Compound, Symmetry, System, Functional, Remark, Result, observed
Ba2SrPbTe2S2, P2/m, -, v2-sregTM, doubtful, directionally averaged hole effective mass (harmonic mean) 0.609 m_e, -
IrCaSi₂, Cmcm, -, r2SCAN, -, unscreened Drude plasma energy 4.41 eV; lowest unscreened intraband plasma energy over electric-field directions 3.34 eV; position of the lowest plasmon resonance 17.60 eV; percentage of solar radiation absorbed by an opaque slab 48 %; visible transmittance T_vis at a film thickness of 10 nm 35 %; bandwidth of hyperbolic dispersion 0.00 eV, -
Sr2InN, Cmcm, -, HSE06, -, calculated electronic band gap 0.0 eV, -
Ti₆O, Cmmm, "(010) face, 4.1-Å-thick slab", v2-sregTM, -, work function Φ 3.7 eV, -
InAgTlCl₆, C2, -, r²SCAN+rVV10, -, electron density-of-states effective mass 14 m_e; Nc at 300 K 1.3e+21 cm⁻³; energy difference from the first conduction band to the next with the same spin 2.79 eV; hole mass 3.3 m_e; density of states effective mass of holes 3.7 m_e; effective DOS Nv (T = 300 K) 1.8e+20 cm⁻³, -
AlMgF₅, C2/c, -, r2SCAN, -, Mg-site Vzz -2.54 ×10²¹ V/m²; magnesium electric field gradient (EFG) asymmetry parameter 0.07; magnitude of the Mg quadrupole coupling constant 12.2 MHz; highest ν_NQR(Mg) 3.66 MHz; Al-site Vzz 1.84 ×10²¹ V/m²; aluminum electric field gradient (EFG) asymmetry parameter 0.51, -
wurtzite InP, -, In_P, HSE06, -, trap level Et − Ev (2-/1-) 1.37 eV; trap depth Ec − Et (2-/1-) 0.10 eV, -
Hf3CuZn12, P4/mmm, -, r2SCAN, -, CIELAB lightness L* 80; CIE 1976 a* coordinate 5; CIELAB b* 6; C* value in CIELAB color space 8, -
Pd₃IrB₂, C2/m, -, r2SCAN, -, average Bader charge of Ir -0.44 e; average Bader charge of Pd -0.06 e; average Bader charge of B 0.31 e, -
NiSb(0001) (P6₃/mmc)/TaRu(111) (P4/mmm) stack, -, -, r²SCAN+rVV10, -, shortest distance across the interface 2.49 Å; V_CPD -0.0802 eV, -
Si₃Ge(110) (P4̄m2) [diamond structure (100)]/SrN₂O₆(100) (Pa3̄) junction, -, -, r²SCAN+rVV10 with HSE06 band edges, -, Ev(Si₃Ge) - Ev(SrN₂O₆) 4.62 eV; Ec(Si₃Ge) - Ec(SrN₂O₆) -0.333 eV, -
AuCrF6, R-3, at 300 K, r²SCAN+U, -, cubic anharmonicity of the forces at classical thermal amplitudes as a percentage of the harmonic term 21; Γ_4ph as a percentage of Γ_total for heat-carrying phonons 9; tunnelling contribution as a percentage of thermal conductivity 4, -
rhombohedral Ti₂CuS₄, -, "(0001) face, Cu termination above 4 S", r2SCAN, -, work function Φ 4.9 eV, -
MoW3Te8, Imm2, -2% biaxial strain in the (010) plane, r²SCAN+rVV10, doubtful, electron band mass 0.42 m_e, -
HgCuI₃, C2/m, -, r²SCAN+rVV10, -, calculated direct band gap with SOC 1.17 eV, -
SnPb₅Te₆, P3̄m1, -, PBEsol, -, "lowest optical phonon frequency at Γ (imaginary shown as negative) 28.06 cm⁻¹; κl,avg (300 K) 1.709 W/(m K); κL (⊥ c, 300 K) 1.613 W/(m K); phonon thermal conductivity along the c-axis at 300 K 1.901 W/(m K); isotopically pure lattice thermal conductivity κ_pure at 300 K, averaged over x, y and z 1.714 W/(m K)", -
Ga₂Se₂S, Cc, at 300 kelvin, r2SCAN, -, cubic anharmonicity of the forces at classical thermal amplitudes as a percentage of the harmonic term 18; Γ_4ph as a percentage of Γ_total for heat-carrying phonons 20; tunnelling contribution as a percentage of thermal conductivity 2, -
Li5ReO6, C2/m, "interstitial Li, in the growth that favours it most", r²SCAN with HSE06 band edges, further charges may be stable, formation energy at the VBM for charge state +1 -2.45 eV; formation energy at the VBM for charge state 0 0.30 eV, -
MnMg₃Se₄, Pmn2₁, -, r²SCAN+rVV10, -, 3d-projected electron count per Mn site in the occupied bands 5.3; centre of gravity of the occupied Mn 3d states with respect to the top of the valence band -2.23 eV; 4p-projected electron count per Se site in the occupied bands 5.4; centre of gravity of the occupied Se 4p states with respect to the top of the valence band -1.99 eV, -
LaNiB4, I4/mmm, -, r2SCAN, -, elastic stiffness constant C11 347 GPa; elastic stiffness constant C12 108 GPa; elastic stiffness constant C13 71.0 GPa; elastic stiffness constant C33 440 GPa; elastic stiffness constant C44 139 GPa; elastic stiffness constant C66 162 GPa, -
PdBF₅, C2/c, -, r²SCAN+rVV10, -, distance between the nearest boron and fluorine atoms 1.35 Å; distance between the nearest palladium and fluorine atoms 1.96 Å, -
CuInW2O8, C2/c, -, r2SCAN, -, average volume per atom 12 A^3/atom, volume 11.68 Å³/atom (diffraction)
Fm-3m MgO(100) on R-3m Bi2GeTe4(0001), -, -, r²SCAN+rVV10 with HSE06 band edges, -, Ev(MgO) - Ev(Bi₂GeTe₄) -1.57 eV; Ec(MgO) - Ec(Bi₂GeTe₄) 4.78 eV, -
GaCoB₂O₆, R3̄, FM ordering, HSE06, -, magnetization M 0.4 μB per atom, -